orthorhombic CaCu2O4 in Pmna by r²SCAN => volume 12.2 Å³ per atom
PbHg2CdF8 in I-4m2 by r²SCAN => volume 14.6 Å³ per atom
Ti2ZnGa in I4/mmm by r²SCAN => volume 15.3 Å³ per atom
tetragonal RbLa2Ti2TaO10 in P4mm by r²SCAN => volume 14.2 Å³ per atom
trigonal Ga2AlBAs4 in P3m1 by GFN1-xTB (tight binding) => volume 20.6 Å³ per atom
orthorhombic KLiSb2Se4 in Cmcm by r2SCAN+rVV10 => volume 26.1 Å³ per atom
tetragonal MnGaSi in I4/mmm by optB86b-vdW => volume 13.4 Å³ per atom
monoclinic Ti4C2ON in P2/m by r²SCAN => volume 9.9 Å³ per atom
trigonal Zr2C in P-3m1 by r2SCAN-L => volume 17.4 Å³ per atom
tetragonal V5Ge in P4_2/mmc by r²SCAN => volume 13.3 Å³ per atom
monoclinic TiPt2S3Se3 in Cm by r2SCAN+D3(BJ) => volume 20.5 Å³ per atom
MnTeS2 in R-3m, -1% biaxial strain in the (0001) plane by LDA => volume 18.3 Å³ per atom
orthorhombic Ra4Ni3CoS8 in Amm2 by r²SCAN => volume 24.0 Å³ per atom
orthorhombic La3Pd2Cu9 in Immm by r²SCAN => volume 17.2 Å³ per atom
Pu2C3-type Y2C3, -3% uniaxial strain along [110] by mBEEF => volume 14.0 Å³ per atom
orthorhombic ZrTe5 in Cmcm, +1.5% uniaxial strain along [001] by LDA => volume 32.3 Å³ per atom
scheelite-type SrMoO4 in I41/a by r2SCAN+U => volume 14.6 Å³ per atom [experimental value: volume = 14.55 Å³/atom (diffraction)]
rhombohedral Y3MoO6 in R-3 by r2SCAN+U => volume 14.2 Å³ per atom
Ta7V in Pmmm by MACE-MPA-0 (machine-learned potential) => volume 17.7 Å³ per atom
tetragonal Hf3NbN4 in I4/mmm by GGA-PBEsol => volume 11.2 Å³ per atom
monoclinic Pd3NaAg2O6 in P2/m by GGA-PBEsol => volume 13.3 Å³ per atom
tetragonal LaRhIrSnP in P4/nmm by r²SCAN => volume 18.9 Å³ per atom
tetragonal Hf5TaGe4 in P4/m by r²SCAN => volume 18.3 Å³ per atom
rhombohedral HgMn3Cl8 in R-3m by r2SCAN+U+rVV10 => volume 23.6 Å³ per atom
orthorhombic Fe2CoNi2Ir7 in Cmm2 by HSE (remark: doubtful) => volume 13.4 Å³ per atom
trigonal TiNb2MoN4 in P3m1 by HSE => volume 10.2 Å³ per atom
rhombohedral AlBAs2 in R3m by LDA => volume 17.6 Å³ per atom
MoW3Se7Te in P3m1 by rev-vdW-DF2 => volume 21.6 Å³ per atom
orthorhombic Ni2MoO6 in Pbcn by r2SCAN+U => volume 10.6 Å³ per atom
Ba6Y2Al4O15 in C2 by r²SCAN => volume 15.7 Å³ per atom
TiNb3Ga4 in Pmm2 by GGA-PBEsol => volume 16.1 Å³ per atom
ScAgTe2 in R3m by HSE => volume 29.3 Å³ per atom